| Compound | Symmetry | Case | experimental value | Functional | Remark | Result |
|---|---|---|---|---|---|---|
| C14H18O4 | P21, No. 4 | - | - | r2SCAN+rVV10 | - | formation energy -0.24 eV/atom |
| NiTi2O2(PO4)2 | P21/c, No. 14 | - | - | r2SCAN+U and HSE06 | - | static dielectric constant 11.1 |
| Ru3Pt | P-6m2, No. 187 | - | - | r2SCAN with the coupling to phonons | - | Sommerfeld coefficient γ in r2SCAN 10.21 mJ/(mol K²) |
| TlIrH2Cl8 | P-1, No. 2 | - | - | r2SCAN+rVV10 | - | hole mass (at 5° from the normal to the ac plane) 1.9 m_e; hole mass (at 5° from a) 3.3 m_e |
| SrMgPt2Ga | I-4m2 | - | - | r2SCAN | - | field gradient Vzz (Sr) 6.50 ×10²¹ V/m²; field gradient's asymmetry (Sr) 0.00; quadrupole coupling size (Sr) 47.9 MHz; highest NQR line (Sr) 7.98 MHz; field gradient Vzz (Mg) 0.37 ×10²¹ V/m²; field gradient's asymmetry (Mg) 0.00 |
| Al(IO3)3 (aluminum iodate) | P63, No. 173 | hole transport | - | HSE06+SOC | The holes are so heavy that they may hop rather than move in bands, which the calculation assumes | Seebeck coefficient at 900 K (doping 1e+18 per cm³) 824 μV/K; Seebeck coefficient at 900 K (doping 1e+19 per cm³) 626 μV/K; Seebeck coefficient at 900 K (doping 1e+20 per cm³) 427 μV/K; Seebeck coefficient at 900 K (doping 1e+21 per cm³) 231 μV/K |
| Cr3Mo2WB6 | C2, No. 5 | - | - | HSE06 | - | volume 9.2 Å³/atom |
| stannite copper cadmium germanium selenide | I-42m, No. 121 | +1.6% uniaxial strain along [100] | unstrained Cu2CdGeSe4 (tetragonal stannite, I-42m): band gap = 1.2 eV (single crystal, 300 K, optical absorption) | r2SCAN+D3(BJ)-ATM | - | computed smallest direct gap 0.158 eV |
| KIO4 (potassium periodate) | I41/a, No. 88 | - | refractive index = 1.63 (at 589 nm) | LDA | of the electrons alone, at long wavelengths | refractive index 1.76; birefringence 0.0532 |
| Mg3Au4In7 | C2/m, No. 12 | - | - | r2SCAN | - | nearest neighbours (Au–In) 2.75 Å; nearest neighbours (Mg–Au) 2.77 Å; nearest neighbours (In–In) 3.09 Å |
| 4H(b)-tantalum diselenide | - | -0.8% uniaxial strain along [11-20] | unstrained TaSe2 (P63/mmc): volume = 21.75 Å³/atom (diffraction) | rev-vdW-DF2 | - | volume 21.6 Å³/atom |
| Nb3Te4 | P63/m, No. 176 | - | band gap = 0 eV (Nb3Te4 type, a metal, no gap) | LDA | - | computed band gap 0.00 eV |
| MoWPt8 | P4/m | - | - | HSE06 | - | bulk modulus 300 GPa |
| Mg14SnBi | Amm2, No. 38 | - | - | r2SCAN | - | states at the Fermi level 0.37 per eV per atom |
| MgCo2Sn4 | R-3m | - | - | r2SCAN | - | permittivity at 633 nm (ε1) 2.3; permittivity at 633 nm (ε2) 14 |
| ordered Ba0.5Sr0.5Ga0.5Al0.5 | Amm2, No. 38 | - | - | r2SCAN | - | field gradient Vzz (Al) -1.35 ×10²¹ V/m²; field gradient's asymmetry (Al) 0.19; quadrupole coupling size (Al) 4.77 MHz; highest NQR line (Al) 1.42 MHz |
| Y3C2 | C2/m | - | - | HISS | - | density of states within about 0.4 eV of the Fermi level 0.221 states/eV per atom |
| Mn3AlB | P63/mmc, No. 194 | - | - | r2SCAN | - | volume 12.4 Å³/atom |
| HfP2 (hafnium diphosphide) | I4/mcm, No. 140 | - | - | r2SCAN | - | reflectance (450 nm) 45 %; reflectance (550 nm) 41 %; reflectance (633 nm) 39 %; reflectance (650 nm) 39 % |
| Na4LiVCl8 | Cmmm | - | - | r2SCAN+U shifted to the HSE06 gap | - | refractive index at 589 nm (along a) 1.67; refractive index at 589 nm (along b) 1.62; refractive index at 589 nm (along c) 1.69 |
| RbBSe3 | P21/c, No. 14 | As substituting for Se (AsSe), site 4e at 0.44 0.68 0.68 | - | r2SCAN+rVV10 with HSE06 band edges | - | transition level above valence band (+1/0) 0.52 eV; transition level below conduction band (+1/0) 1.98 eV; transition level above valence band (0/-1) 0.88 eV; transition level below conduction band (0/-1) 1.62 eV |
| Mn3AlC | Pm-3m, No. 221 | - | - | r2SCAN | - | reflectance (450 nm) 45 %; reflectance (550 nm) 49 %; reflectance (633 nm) 51 %; reflectance (650 nm) 52 % |
| RhZnGe | I4/mmm, No. 139 | - | - | r2SCAN | - | unscreened plasma energy of free electrons 3.44 eV; least unscreened plasma energy over polarisations 2.06 eV; lowest plasmon 18.51 eV; sunlight absorbed by an opaque piece 48 %; daylight through a 10 nm film 20 %; width of hyperbolic range 0.00 eV |
| NiIn4C2 | P-3 | - | - | r2SCAN | - | volume 19.4 Å³/atom |